Computed values

As2SeS2 (space group C2/c) was studied in HSE06+D3, where its ω_max(Γ) in HSE06 without LO-TO splitting equals 399 cm-1, its Raman scattering efficiency of the strongest peak in the 150–450 cm⁻¹ range (HSE06) equals 2620.6 10⁻⁹ per cm and steradian, its area of the dominant Raman band in the 150–450 cm⁻¹ window normalised to the whole-spectrum area, from the HSE06 hybrid functional equals 34 % and its HSE06 differential Raman cross section per unit volume summed over all non-LO lines between 150 and 450 cm⁻¹ equals 7007.2 10⁻⁹ per cm and steradian.
Within hybrid DFT (HSE06), tetragonal strontium nickel tungstate is found to have an ω_max(Γ) in HSE06 without LO-TO splitting of 872 cm-1, an IR intensity of the strongest mode (HSE06) of 2789 km/mol per formula unit, a summed intensity of all IR-active modes per unit volume with the HSE06 hybrid functional of 82.93 km/mol per Å³ and a strongest IR line intensity normalized to the sum of all IR intensities, calculated with HSE06 of 27 %. In the lab, Sr2NiWO6 (I4/m) shows a highest zone-centre phonon of 850 cm⁻¹ (powder, Raman).